Simulation summary

[DFT-r2SCAN] Sr2Ti7O16 (R-3): highest phonon frequency = 799 cm-1, mean phonon frequency = 378 cm-1, Debye temperature of the mean phonon frequency = 725 K, widest phonon gap = 15 cm-1, zero point energy = 70.3 meV/atom, isochoric specific heat at 298 K = 0.609 J/(g K)
[DFT-r2SCAN] minrecordite CaZn(CO₃)₂: highest phonon frequency = 1568 cm-1, highest longitudinal phonon frequency at gamma = 1568 cm-1, mean phonon frequency = 550 cm-1, Debye temperature of the mean phonon frequency = 1056 K, widest phonon gap = 306 cm-1, zero point energy = 102.3 meV/atom
[DFT-r2SCAN] VSbO₅ (#15): highest phonon frequency = 1002 cm-1, highest longitudinal phonon frequency at gamma = 1002 cm-1, mean phonon frequency = 416 cm-1, Debye temperature of the mean phonon frequency = 798 K, widest phonon gap = 201 cm-1, zero point energy = 77.3 meV/atom
[DFT-r2SCAN] beryl (Be₃Al₂Si₆O₁₈): highest phonon frequency = 1296 cm-1, highest longitudinal phonon frequency at gamma = 1296 cm-1, mean phonon frequency = 560 cm-1, Debye temperature of the mean phonon frequency = 1075 K, widest phonon gap = 43 cm-1, zero point energy = 104.2 meV/atom [experiment: Debye temperature = 799 K (from elastic constants, measured elastic constants)]
[DFT-r2SCAN] CaSn₂F₆ (#15): highest phonon frequency = 486 cm-1, highest longitudinal phonon frequency at gamma = 486 cm-1, mean phonon frequency = 221 cm-1, Debye temperature of the mean phonon frequency = 425 K, widest phonon gap = 0 cm-1, zero point energy = 41.2 meV/atom
[DFT-r2SCAN] Zr4GaC2 (Cmcm): highest phonon frequency = 558 cm-1, mean phonon frequency = 271 cm-1, Debye temperature of the mean phonon frequency = 519 K, widest phonon gap = 130 cm-1, zero point energy = 50.4 meV/atom, isochoric specific heat at 298 K = 0.323 J/(g K)
[r2SCAN+U] SnVO(PO₄) (#2): highest phonon frequency = 1142 cm-1, highest longitudinal phonon frequency at gamma = 1133 cm-1, mean phonon frequency = 431 cm-1, Debye temperature of the mean phonon frequency = 827 K, widest phonon gap = 316 cm-1, zero point energy = 80.2 meV/atom
[r2SCAN+U] Li₂CrCl₄ (#12): highest phonon frequency = 361 cm-1, highest longitudinal phonon frequency at gamma = 361 cm-1, mean phonon frequency = 181 cm-1, Debye temperature of the mean phonon frequency = 346 K, widest phonon gap = 0 cm-1, zero point energy = 33.6 meV/atom
[r2SCAN+U] yavapaiite (KFe(SO₄)₂): highest phonon frequency = 1282 cm-1, mean phonon frequency = 482 cm-1, Debye temperature of the mean phonon frequency = 925 K, widest phonon gap = 316 cm-1, zero point energy = 89.7 meV/atom, isochoric specific heat at 298 K = 0.688 J/(g K)
[DFT-r2SCAN] wolframite-type MgWO4 (P2/c): highest phonon frequency = 929 cm-1, highest longitudinal phonon frequency at gamma = 924 cm-1, mean phonon frequency = 410 cm-1, Debye temperature of the mean phonon frequency = 786 K, widest phonon gap = 0 cm-1, zero point energy = 76.2 meV/atom
[r2SCAN+U] NiV₃O₈ (#5): highest phonon frequency = 1006 cm-1, highest longitudinal phonon frequency at gamma = 1000 cm-1
[r2SCAN+rVV10] wurtzite CdS (P63mc): highest phonon frequency = 302 cm-1, mean phonon frequency = 175 cm-1, Debye temperature of the mean phonon frequency = 336 K, widest phonon gap = 86 cm-1, zero point energy = 32.6 meV/atom, isochoric specific heat at 298 K = 0.320 J/(g K) [experiment: Debye temperature = 219 K (wurtzite, 0 K)]
[r2SCAN+rVV10] TlSbTeSe (R3m) (remark: may be too low, without LO-TO splitting): highest phonon frequency = 174 cm-1
[DFT-r2SCAN] Cu3Cr8SnS16 (R3m): highest phonon frequency = 391 cm-1, mean phonon frequency = 240 cm-1, Debye temperature of the mean phonon frequency = 461 K, widest phonon gap = 7 cm-1, zero point energy = 44.7 meV/atom, isochoric specific heat at 298 K = 0.499 J/(g K)
[r2SCAN+rVV10] C₁₄H₁₄MnN₂O₅S₂ (#15): highest phonon frequency = 3546 cm-1, highest longitudinal phonon frequency at gamma = 3546 cm-1, mean phonon frequency = 1046 cm-1, Debye temperature of the mean phonon frequency = 2006 K, widest phonon gap = 1333 cm-1, zero point energy = 194.5 meV/atom
[DFT-r2SCAN] LaRhSi (#198): highest phonon frequency = 385 cm-1, mean phonon frequency = 173 cm-1, Debye temperature of the mean phonon frequency = 332 K, widest phonon gap = 146 cm-1, zero point energy = 32.2 meV/atom, isochoric specific heat at 298 K = 0.256 J/(g K)